First-principles data

AgIr7 (P4/mmm) was studied in SevenNet-0 (machine-learned potential), where its ΔHf equals 0.10 eV atom⁻¹.

HfZrSi₂ (#26) was studied in DFT-r2SCAN (remark: metallic, and in good metals electrons carry most of the heat), where its B/G equals 1.53, its longitudinal wave speed cL equals 6.08 km s⁻¹, its transverse acoustic velocity equals 3.59 km s⁻¹, its average sound velocity equals 3.98 km s⁻¹, its Debye temperature equals 458 K and its minimum lattice thermal conductivity κ_min equals 1.1 W/m·K.

Within DFT-HSE06, stannite-type Cu₂HgSnTe₄ is found to have a computed min. direct gap of 0.437 eV.

YPtAsO (#129) was studied in DFT-r2SCAN, where its principal EFG component Vzz at the Y site equals 9.22 ×10²¹ V/m², its EFG asymmetry parameter η at the Y site equals 0.00, its principal EFG component Vzz at the As site equals -1.38 ×10²¹ V/m², its EFG asymmetry parameter η at the As site equals 0.00, its As NQCC (absolute value) equals 10.4 MHz and its highest nuclear quadrupole resonance frequency of arsenic equals 5.18 MHz.

Within r2SCAN+rVV10, HfPo2 (P-3m1) is found to have a ΔHf of -0.65 eV atom⁻¹.

O on N's site in alpha-TiNBr (Pmmn) was studied in DFT-HSE06 (remark: further charges may be stable), where its (+/0) charge transition level above the VBM equals 1.59 eV and its (+/0) charge transition level below the CBM equals 0.01 eV.

Within EV93, a (110)-oriented surface of thorium(IV) sulfide (#225) (11.7 Å film) is found to have a computed energy band gap of 2.13 eV.

KSmTe₂ (#166) (at 300 K) was studied in r2SCAN+rVV10, where its phonon thermal conductivity equals 3.0 W/m·K, its lattice thermal conductivity without isotope scattering equals 3.1 W/m·K, its κL at 100 nm grain size equals 2.4 W/m·K, its lattice thermal diffusivity αL equals 2.6 mm²/s, its ρc_v equals 1.13 MJ/(m³ K) and its heat-capacity-weighted anharmonic linewidth (% of frequency) equals 1.4.

Within r2SCAN+rVV10, AuTlSb (#33) is found to have a single-crystal elastic constant C44 of 15.4 GPa, a single-crystal elastic constant C55 of 12.9 GPa and a single-crystal elastic constant C66 of 15.5 GPa.

Within DFT-r2SCAN, LaPt₃Si (#99) is found to have an average volume per atom of 18.7 Å3/atom.

Within r2SCAN with spin–orbit coupling, Li2IrIn (F-43m) (remark: The undoped crystal's own electrons and holes change the coefficient by 10 μV/K or more up to 10²¹ per cm³ at 300 K, up to 10²¹ at 600 K and up to 10²¹ at 900 K, and the second set's often at heavier doping and lower temperature too. Those values, of which some even have their sign reversed, hang on the overlap, and on giving electrons and holes the same relaxation time. HSE06 gives these bands no gap) is found to have a S (undoped, 300 K) of -5 uV/K, a S (undoped, 600 K) of -10 uV/K and a S (undoped, 900 K) of -15 uV/K.

Within DFT-PBEsol, barium nitride (#12) is found to have a ΔHf of -0.48 eV atom⁻¹. In experiments on Ba3N2 (phase not stated), the formation enthalpy is -373 kJ/mol (298 K).

K₂NpPuS₄ (#10) was studied in r2SCAN+rVV10, where its energy above the convex hull equals 0.0 meV/atom, its energy of cohesion equals 4.81 eV atom⁻¹, its theoretical density equals 5.31 g/cm³ and its ΔHf (incl. SOC) equals -1.929 eV atom⁻¹.

Within r2SCAN with HSE06 band edges, Ba vacancy in BaCu2Se2 (Pnma) (in the growth that favours it most) is found to have a defect formation energy ΔHD,q (q = 0, EF = EV) of 1.19 eV, a defect formation energy ΔHD,q (q = -1, EF = EV) of 1.21 eV and a defect formation energy ΔHD,q (q = -2, EF = EV) of 1.31 eV.

Within DFT-r2SCAN, NbMoSi (#46) is found to have an average volume per atom of 15.3 Å3/atom.

SrSn₂Te₃ (#26) was studied in r2SCAN+rVV10, where its occupied Te 5p band center relative to the valence band maximum equals -2.46 eV.

FrLi₂As (#59) was studied in DFT-PBEsol, where its computed min. direct gap equals 0.390 eV.

Within DFT-r2SCAN, Ir3Ge (I4/mcm) is found to have a bulk elastic modulus of 303 GPa.

Within DFT-r2SCAN, Co₂Sn₃ (#15) is found to have a principal EFG component Vzz at the Co site of 2.94 ×10²¹ V/m², an EFG asymmetry parameter η at the Co site of 0.67, a Co NQCC (absolute value) of 29.9 MHz and a highest nuclear quadrupole resonance frequency of cobalt of 6.09 MHz.

TlSr₂YBr₈ (#10) was studied in r2SCAN+rVV10 shifted to the HSE06 gap, where its RI (long-wavelength limit) equals 1.83, its electronic contribution to the dielectric constant equals 3.34, its RI at 589 nm equals 1.87, its long-wavelength Δn equals 0.046, its birefringence at 589 nm equals 0.054 and its Abbe coefficient equals 26.

Within DFT-r2SCAN, SrAsO₃ (#8) is found to have an electron effective mass at 6° from the normal to the ab plane of 0.80 mₑ, an electron effective mass at 6° from the a axis of 1.7 mₑ and an electron effective mass me* along the b direction of 4.0 mₑ.

Within rev-vdW-DF2, dimorphite (tetraarsenic trisulfide) is found to have an average volume per atom of 26.3 Å3/atom. In the lab, it shows a volume of 26.28 Å³/atom (diffraction).

BaMg₃C₄N₈ (#166) was studied in G0W0+BSE, where its exciton binding energy (lowest direct state) equals 1.005 eV and its BSE refractive index at 589 nm equals 1.914.

Within DFT-r2SCAN, Na₂Ba₂Te₂O₉ (#194) is found to have a theoretical density of 5.38 g/cm³ and an energy of cohesion of 4.36 eV atom⁻¹.

Within HSE06 with spin–orbit coupling, hole transport in La₄Bi₂O₉ (#1) is found to have a (S²σ/τ)_max at room temperature of 7.4 ×10¹⁰ W/(m K² s), a (S²σ/τ)_max at T = 600 K of 12 ×10¹⁰ W/(m K² s) and a (S²σ/τ)_max at T = 900 K of 14 ×10¹⁰ W/(m K² s).

Ti₄FeAu₃ (#123) was studied in PBEsol+DMFT, where its long-time d-shell moment in the paramagnet (maximum over sites) equals 0.479 μB, its maximum instantaneous local moment of a d shell equals 1.736 μB and its mass enhancement factor equals 1.384.

Within DFT-r2SCAN, Sn2GeSi (I-42d) (at 600 K) is found to have a phonon frequency below which 50% of the heat is carried for a grain size of 100 nm of 56 1/cm and a phonon frequency below which 90% of the heat is carried for a grain size of 100 nm of 118 1/cm.

HfAsTe (#71) was studied in r2SCAN with spin-orbit coupling, where its E_inv (r2SCAN, negative for inverted bands) equals -1.64 eV.

Within DFT-r2SCAN, Fe₂RuGe (#216) is found to have a Fe 3d projected DOS at the Fermi level (states/eV per Fe atom) of 0.66, a Ru 4d projected DOS at the Fermi level (states/eV per Ru atom) of 0.63, a Ge 4s projected DOS at the Fermi level (states/eV per Ge atom) of 0.013 and a Ge 4p projected DOS at the Fermi level (states/eV per Ge atom) of 0.14.

Within r2SCAN+rVV10, W₂Mo₂S₅Te₃ (#6) is found to have a unit cell dimension a of 5.709 Å, a b of 3.301 Å and a lattice parameter c of 13.18 Å.

A slab model of the (100) surface of La₂AgSn₂ (about 8 Å thick (on the ordered crystal's own axes), with Ce for the outermost La) was studied in DFT-PBEsol, where its electronic DOS in a window of about ±0.2 eV centered on the Fermi energy equals 2.361 states/eV per atom, its spin polarization around the Fermi energy equals 70.58 % and its largest atomic spin magnetic moment equals 1.088 μB.

Ag substituting for Au in SrAuP (#187) (25% Ag) was studied in LAK, where its electronic DOS in a window of about ±0.4 eV centered on the Fermi energy equals 0.188 states/eV per atom.